{"formula": "rhombohedral BAlSb2", "sg": "R3m", "xc": "PET-OMAD-S (machine-learned potential)", "shear modulus (VRH average) [GPa]": 36.33, "Young's modulus (Voigt–Reuss–Hill average) [GPa]": 91.92, "second-order elastic constant C11 [GPa]": 107.2, "second-order elastic constant C12 [GPa]": 37.27, "second-order elastic constant C13 [GPa]": 36.42, "second-order elastic constant C33 [GPa]": 161.5}
{"formula": "cubic LiH (lithium hydride)", "sg": "Fm-3m", "xc": "GGA-PBE", "shear modulus (VRH average) [GPa]": 42.67, "Young's modulus (Voigt–Reuss–Hill average) [GPa]": 91.93, "second-order elastic constant C11 [GPa]": 83.04, "second-order elastic constant C12 [GPa]": 12.83, "second-order elastic constant C44 [GPa]": 48.62, "experiment": "shear modulus 35.6 GPa (powder, ultrasonic pulse-echo), Young's modulus 77.6 GPa (powder, ultrasonic pulse-echo), C11 65.31 GPa (single crystal, 298 K, natural Li isotopes, adiabatic), C12 14.76 GPa (single crystal, 298 K, natural Li isotopes, adiabatic), C44 46.37 GPa (single crystal, 298 K, 7Li isotope, adiabatic)"}
{"formula": "rhombohedral NaPSSe", "sg": "R3m", "xc": "PET-OMAD-S+D3(BJ) (machine-learned potential)", "shear modulus (VRH average) [GPa]": 35.99, "Young's modulus (Voigt–Reuss–Hill average) [GPa]": 89.13, "second-order elastic constant C11 [GPa]": 116.5, "second-order elastic constant C12 [GPa]": 34.16, "second-order elastic constant C13 [GPa]": 30.93, "second-order elastic constant C33 [GPa]": 90.21}
{"formula": "L12 Ag3In", "case": "under 5 GPa pressure", "xc": "PET-OMAD-S (machine-learned potential)", "shear modulus (VRH average) [GPa]": 27.47, "Young's modulus (Voigt–Reuss–Hill average) [GPa]": 76.80, "second-order elastic constant C11 [GPa]": 141.4, "second-order elastic constant C12 [GPa]": 116.9, "second-order elastic constant C44 [GPa]": 46.71, "Hill-averaged Poisson ratio": 0.398, "experiment": "Ag3In (alloy, P63/mmc) at ambient pressure: Young's modulus 82.3 GPa (303 K, nanoindentation)"}
{"formula": "rhombohedral B2PSb", "sg": "R3m", "case": "biaxially strained by +2% in the (0001) plane", "xc": "GGA-PBEsol", "shear modulus (VRH average) [GPa]": 103.3, "Young's modulus (Voigt–Reuss–Hill average) [GPa]": 236.8, "second-order elastic constant C11 [GPa]": 244.6, "second-order elastic constant C12 [GPa]": 39.81, "second-order elastic constant C13 [GPa]": 34.69}
{"formula": "tetragonal Al4PAs3", "sg": "I-42m", "xc": "GFN1-xTB (tight binding)", "shear modulus (VRH average) [GPa]": 30.71, "Young's modulus (Voigt–Reuss–Hill average) [GPa]": 80.12, "second-order elastic constant C11 [GPa]": 94.76, "second-order elastic constant C12 [GPa]": 55.23, "second-order elastic constant C13 [GPa]": 55.46, "second-order elastic constant C33 [GPa]": 93.65}
{"formula": "HfZrS4", "sg": "P-3m1", "xc": "PBE+D3(BJ)", "shear modulus (VRH average) [GPa]": 28.61, "Young's modulus (Voigt–Reuss–Hill average) [GPa]": 69.35, "second-order elastic constant C11 [GPa]": 142.7, "second-order elastic constant C12 [GPa]": 27.08, "second-order elastic constant C13 [GPa]": 8.78}
{"formula": "3C-carborundum", "sg": "F-43m", "case": "under 4 GPa pressure", "xc": "GGA-PBE", "shear modulus (VRH average) [GPa]": 190.7, "Young's modulus (Voigt–Reuss–Hill average) [GPa]": 447.3, "second-order elastic constant C11 [GPa]": 399.6, "second-order elastic constant C12 [GPa]": 142.2, "second-order elastic constant C44 [GPa]": 248.2, "experiment": "SiC (3C, F-43m) at ambient pressure: Young's modulus 410 GPa (polycrystal), C12 136 GPa; SiC (cubic, F-43m) at ambient pressure: C11 390 GPa, C44 256 GPa; SiC (β, F-43m) at ambient pressure: shear modulus 191 GPa"}
{"formula": "CsI", "sg": "Fm-3m", "xc": "PET-OMAD-S (machine-learned potential)", "shear modulus (VRH average) [GPa]": 3.77, "Young's modulus (Voigt–Reuss–Hill average) [GPa]": 9.94, "second-order elastic constant C11 [GPa]": 22.33, "second-order elastic constant C12 [GPa]": 2.64, "second-order elastic constant C44 [GPa]": 1.72, "Γ-point frequency of the computational cell's topmost phonon branch [cm-1]": 60.04, "experiment": "CsI (CsCl type, Pm-3m): shear modulus 7.3 GPa; CsI (Pm-3m): Young's modulus 18 GPa"}
{"formula": "delta-lithium metaaluminate", "xc": "GGA-PBEsol", "shear modulus (VRH average) [GPa]": 132.3, "Young's modulus (Voigt–Reuss–Hill average) [GPa]": 311.6, "second-order elastic constant C11 [GPa]": 333.9, "second-order elastic constant C12 [GPa]": 119.5, "second-order elastic constant C13 [GPa]": 94.23}
{"formula": "trigonal indium gallium aluminum nitride InGaAlN3", "sg": "P3m1", "case": "biaxially strained by -2.4% in the (0001) plane", "xc": "GGA-PBEsol", "shear modulus (VRH average) [GPa]": 82.02, "Young's modulus (Voigt–Reuss–Hill average) [GPa]": 215.8, "second-order elastic constant C11 [GPa]": 332.9, "second-order elastic constant C12 [GPa]": 135.7, "second-order elastic constant C13 [GPa]": 103.2}
{"formula": "cubic SnOS", "sg": "P2_13", "xc": "PET-OMAD-S (machine-learned potential)", "shear modulus (VRH average) [GPa]": 26.87, "Young's modulus (Voigt–Reuss–Hill average) [GPa]": 74.32, "second-order elastic constant C11 [GPa]": 146.1, "second-order elastic constant C12 [GPa]": 85.33, "second-order elastic constant C44 [GPa]": 24.75, "Hill-averaged Poisson ratio": 0.383}
{"formula": "cubic titanium niobium carbide Ti3NbC4", "sg": "Pm-3m", "xc": "PET-OMAD-S (machine-learned potential)", "shear modulus (VRH average) [GPa]": 163.7, "Young's modulus (Voigt–Reuss–Hill average) [GPa]": 403.2, "Γ-point frequency of the computational cell's topmost phonon branch [cm-1]": 634.5, "mixing energy relative to TiC and NbC in the Fm-3m structure [meV atom⁻¹]": -34.02, "Hill-averaged Poisson ratio": 0.232, "longitudinal wave velocity of the polycrystalline aggregate [km/s]": 8.991, "experiment": "Ti0.75Nb0.25C (alloy, Fm-3m): Young's modulus 497 GPa (nanoindentation)"}
{"formula": "trigonal hafnium titanium silicide Hf2TiSi3", "sg": "P-3m1", "xc": "PET-MAD-S 1.6 (machine-learned potential)", "shear modulus (VRH average) [GPa]": 47.15, "Young's modulus (Voigt–Reuss–Hill average) [GPa]": 125.7, "second-order elastic constant C11 [GPa]": 192.9, "second-order elastic constant C12 [GPa]": 67.92, "second-order elastic constant C13 [GPa]": 115.9, "second-order elastic constant C33 [GPa]": 145.8}
{"formula": "rhombohedral ZnSiN2 (zinc silicon nitride)", "sg": "R-3m", "case": "biaxially strained by +2% in the (11-20) plane", "xc": "GGA-PBEsol", "shear modulus (VRH average) [GPa]": 99.12, "Young's modulus (Voigt–Reuss–Hill average) [GPa]": 258.1, "strain energy per atom [meV atom⁻¹]": 10.84, "average of the two in-plane principal stresses (tension taken as positive) [GPa]": 10.73, "Hill-averaged Poisson ratio": 0.302}
{"formula": "hexagonal potassium mercury arsenide KHgAs", "sg": "P6_3/mmc", "xc": "GGA-PBEsol", "shear modulus (VRH average) [GPa]": 16.88, "Young's modulus (Voigt–Reuss–Hill average) [GPa]": 42.49, "second-order elastic constant C11 [GPa]": 86.39, "second-order elastic constant C12 [GPa]": 41.29, "second-order elastic constant C13 [GPa]": 9.09, "second-order elastic constant C33 [GPa]": 28.00}
{"formula": "tetragonal tantalum titanium carbide TaTiC2", "sg": "P4/mmm", "xc": "GGA-PBEsol", "shear modulus (VRH average) [GPa]": 229.8, "Young's modulus (Voigt–Reuss–Hill average) [GPa]": 552.2, "Γ-point frequency of the computational cell's topmost phonon branch [cm-1]": 657.1, "Hill-averaged Poisson ratio": 0.202, "longitudinal wave velocity of the polycrystalline aggregate [km/s]": 7.836, "aggregate shear-wave velocity V_S [km/s]": 4.791}
{"formula": "lonsdaleite elemental silicon", "case": "biaxially strained by +3% in the (0001) plane", "xc": "GGA-PBEsol", "shear modulus (VRH average) [GPa]": 58.48, "Young's modulus (Voigt–Reuss–Hill average) [GPa]": 139.3, "second-order elastic constant C11 [GPa]": 158.7, "second-order elastic constant C12 [GPa]": 34.61, "second-order elastic constant C13 [GPa]": 24.27, "experiment": "unstrained Si (Fd-3m): shear modulus 64.1 GPa, Young's modulus 165 GPa (single crystal, whisker)"}
{"formula": "CaO (calcia)", "xc": "GGA-PBEsol", "shear modulus (VRH average) [GPa]": 80.10, "Young's modulus (Voigt–Reuss–Hill average) [GPa]": 195.3, "second-order elastic constant C11 [GPa]": 230.0, "second-order elastic constant C12 [GPa]": 58.73, "second-order elastic constant C44 [GPa]": 76.60, "Γ-point frequency of the computational cell's topmost phonon branch [cm-1]": 385.9, "experiment": "shear modulus 81.2 GPa (lime, 298 K, isotropic average), Young's modulus 200 GPa (ceramic), C11 224 GPa (lime, single crystal, 298 K), C12 62.4 GPa (298 K, quoted from Dragoo and Spain), C44 80.6 GPa (cubic)"}
{"formula": "monoclinic Tl2Bi2Te3Se", "sg": "Cm", "xc": "PET-OMAD-S (machine-learned potential)", "shear modulus (VRH average) [GPa]": 15.93, "Young's modulus (Voigt–Reuss–Hill average) [GPa]": 41.05, "Γ-point frequency of the computational cell's topmost phonon branch [cm-1]": 122.3, "mixing energy relative to TlBiSe2 and TlBiTe2 in the R-3m structure [meV atom⁻¹]": 4.095, "Hill-averaged Poisson ratio": 0.288, "longitudinal wave velocity of the polycrystalline aggregate [km/s]": 2.543}
{"formula": "WZ aluminium arsenide", "xc": "SCAN", "shear modulus (VRH average) [GPa]": 43.98, "Young's modulus (Voigt–Reuss–Hill average) [GPa]": 110.8, "second-order elastic constant C11 [GPa]": 141.8, "second-order elastic constant C12 [GPa]": 51.76, "second-order elastic constant C13 [GPa]": 35.26, "experiment": "AlAs (F-43m): shear modulus 42.4 GPa, Young's modulus 116 GPa"}
{"formula": "NiCu3", "sg": "Pm-3m", "xc": "GGA-PBE", "shear modulus (VRH average) [GPa]": 50.77, "Young's modulus (Voigt–Reuss–Hill average) [GPa]": 137.2, "second-order elastic constant C11 [GPa]": 187.7, "second-order elastic constant C12 [GPa]": 135.7, "second-order elastic constant C44 [GPa]": 79.31, "Hill-averaged Poisson ratio": 0.351}
{"formula": "face-centered cubic metallic lithium", "xc": "PET-OMAD-S (machine-learned potential)", "shear modulus (VRH average) [GPa]": 6.42, "Young's modulus (Voigt–Reuss–Hill average) [GPa]": 16.61, "second-order elastic constant C11 [GPa]": 17.18, "second-order elastic constant C12 [GPa]": 11.55, "second-order elastic constant C44 [GPa]": 11.04, "Hill-averaged Poisson ratio": 0.294, "experiment": "Li (bcc, Im-3m): shear modulus 4.3 GPa, Poisson's ratio 0.36 (polycrystal, derived from measured elastic moduli); Li (phase not stated): Young's modulus 11.47 GPa (83 K)"}
{"formula": "rhombohedral indium gallium nitride InGaN2", "sg": "R-3m", "case": "+2% axial strain in the [0001] direction", "xc": "GGA-PBEsol", "shear modulus (VRH average) [GPa]": 90.06, "Young's modulus (Voigt–Reuss–Hill average) [GPa]": 233.2, "second-order elastic constant C11 [GPa]": 327.5, "second-order elastic constant C12 [GPa]": 163.3, "second-order elastic constant C13 [GPa]": 79.63}
{"formula": "tetragonal PbTiO3", "sg": "P4mm", "case": "-2% biaxial strain in the (001) plane", "xc": "GGA-PBEsol", "shear modulus (VRH average) [GPa]": 41.12, "Young's modulus (Voigt–Reuss–Hill average) [GPa]": 104.2, "second-order elastic constant C11 [GPa]": 220.4, "second-order elastic constant C12 [GPa]": 106.9, "second-order elastic constant C13 [GPa]": 69.18, "second-order elastic constant C33 [GPa]": 46.96, "experiment": "unstrained PbTiO3 (P4mm): Young's modulus 81 GPa (298 K), C12 101 GPa (Brillouin scattering), C33 60 GPa (single crystal, Brillouin scattering); unstrained PbTiO3 (tetragonal, P4mm): C11 237 GPa, C13 70 GPa"}
{"formula": "tetragonal potassium sodium magnesium antimonide KNa3Mg4Sb4", "sg": "I4mm", "xc": "PET-OMAD-S (machine-learned potential)", "shear modulus (VRH average) [GPa]": 13.65, "Young's modulus (Voigt–Reuss–Hill average) [GPa]": 34.76, "Γ-point frequency of the computational cell's topmost phonon branch [cm-1]": 283.3, "mixing energy relative to NaMgSb and KMgSb in the P4/nmm structure [meV atom⁻¹]": 8.470, "Hill-averaged Poisson ratio": 0.273, "longitudinal wave velocity of the polycrystalline aggregate [km/s]": 3.581}
{"formula": "trigonal MgGeN2 (magnesium germanium nitride)", "sg": "P3m1", "xc": "r²SCAN", "shear modulus (VRH average) [GPa]": 79.41, "Young's modulus (Voigt–Reuss–Hill average) [GPa]": 202.3, "second-order elastic constant C11 [GPa]": 277.3, "second-order elastic constant C12 [GPa]": 104.1, "second-order elastic constant C13 [GPa]": 71.27}
{"formula": "tetragonal Ru-Co-Ni-Al compound RuCoNiAl3", "sg": "P4mm", "xc": "SevenNet-0 (machine-learned potential)", "shear modulus (VRH average) [GPa]": 58.51, "Young's modulus (Voigt–Reuss–Hill average) [GPa]": 160.0, "second-order elastic constant C11 [GPa]": 251.5, "second-order elastic constant C12 [GPa]": 180.3, "second-order elastic constant C13 [GPa]": 176.1, "second-order elastic constant C33 [GPa]": 246.5}
{"formula": "TiVGeSi3", "sg": "C2", "xc": "SevenNet-l3i5 (machine-learned potential)", "shear modulus (VRH average) [GPa]": 70.75, "Young's modulus (Voigt–Reuss–Hill average) [GPa]": 183.5}
{"formula": "Cu3Al2InO6", "sg": "C2/m", "xc": "PET-OMAD-S (machine-learned potential)", "shear modulus (VRH average) [GPa]": 62.57, "Young's modulus (Voigt–Reuss–Hill average) [GPa]": 166.2, "Γ-point frequency of the computational cell's topmost phonon branch [cm-1]": 720.6, "mixing energy relative to CuAlO2 and CuInO2 in the R-3m structure [meV atom⁻¹]": 34.99, "Hill-averaged Poisson ratio": 0.328, "longitudinal wave velocity of the polycrystalline aggregate [km/s]": 6.549}
{"formula": "rhombohedral rubidium lanthanum sulfide RbLaS2", "sg": "R-3m", "xc": "PET-OMAD-S (machine-learned potential)", "shear modulus (VRH average) [GPa]": 18.10, "Young's modulus (Voigt–Reuss–Hill average) [GPa]": 45.83, "second-order elastic constant C11 [GPa]": 63.10, "second-order elastic constant C12 [GPa]": 25.54, "second-order elastic constant C13 [GPa]": 15.81, "second-order elastic constant C33 [GPa]": 55.52}
{"formula": "monoclinic Cd3Mg3SeTe5", "sg": "Cm", "xc": "PET-OMat-S (machine-learned potential)", "shear modulus (VRH average) [GPa]": 13.45, "Young's modulus (Voigt–Reuss–Hill average) [GPa]": 35.87}